Simulation summary

## Al1 F5 Sr1 (#19)
r²SCAN results
energy above hull: 10 meV/atom
cohesive energy: 5.44 eV/atom
density: 4.06 g/cm³

## kieserite-type MgSeO<sub>4</sub>·H<sub>2</sub>O (#15)
r²SCAN results
energy above hull: 0.0 meV/atom
cohesive energy: 3.99 eV/atom
density: 3.18 g/cm³

## full-Heusler Co<sub>2</sub>VSn
r²SCAN results
energy above hull: 0.0 meV/atom
cohesive energy: 4.43 eV/atom
density: 8.95 g/cm³
formation energy with spin-orbit coupling: -0.079 eV/atom

## Bi6GeTe10 (R-3m)
r2SCAN+rVV10 results
energy above hull: 7 meV/atom
cohesive energy: 2.85 eV/atom
density: 7.49 g/cm³
formation energy with spin-orbit coupling: -0.170 eV/atom
expt.: density 7.769 g/cm³ (trigonal, calculated from lattice parameters), formation enthalpy -312.8 kJ/mol (powder, 298 K, EMF of concentration cells)

## Li4 Ni5 O10 (#2)
r2SCAN+U results
energy above hull: 17 meV/atom
density: 4.81 g/cm³

## Ce1 F6 Rb3 (#225)
r2SCAN+U results
energy above hull: 106 meV/atom
density: 3.58 g/cm³

## Ca2 Ce1 H8 (#71)
r²SCAN results
energy above hull: 39 meV/atom
cohesive energy: 3.00 eV/atom
density: 3.39 g/cm³

## C<sub>12</sub>H<sub>14</sub>O<sub>3</sub> (#2)
r2SCAN+rVV10 results
energy above hull: 288 meV/atom
cohesive energy: 4.74 eV/atom
density: 1.36 g/cm³

## LiVOsSi (F-43m)
r²SCAN results
energy above hull: 0.0 meV/atom
cohesive energy: 5.28 eV/atom
density: 9.18 g/cm³
formation energy with spin-orbit coupling: -0.514 eV/atom

## Nd2USe5 (Pnma)
r2SCAN+rVV10 results
remark: 4f levels left out
energy above hull: 0.0 meV/atom
density: 7.48 g/cm³
net moment without 4f moments: 0.00 μB per formula unit
formation energy with spin-orbit coupling: -1.970 eV/atom

## C<sub>10</sub>H<sub>8</sub>N<sub>2</sub>S<sub>2</sub> (#20)
r2SCAN+rVV10 results
energy above hull: 246 meV/atom
cohesive energy: 5.02 eV/atom
density: 1.55 g/cm³

## Ba2PuTcO6 (Fm-3m)
r2SCAN+U results
energy above hull: 5 meV/atom
density: 7.86 g/cm³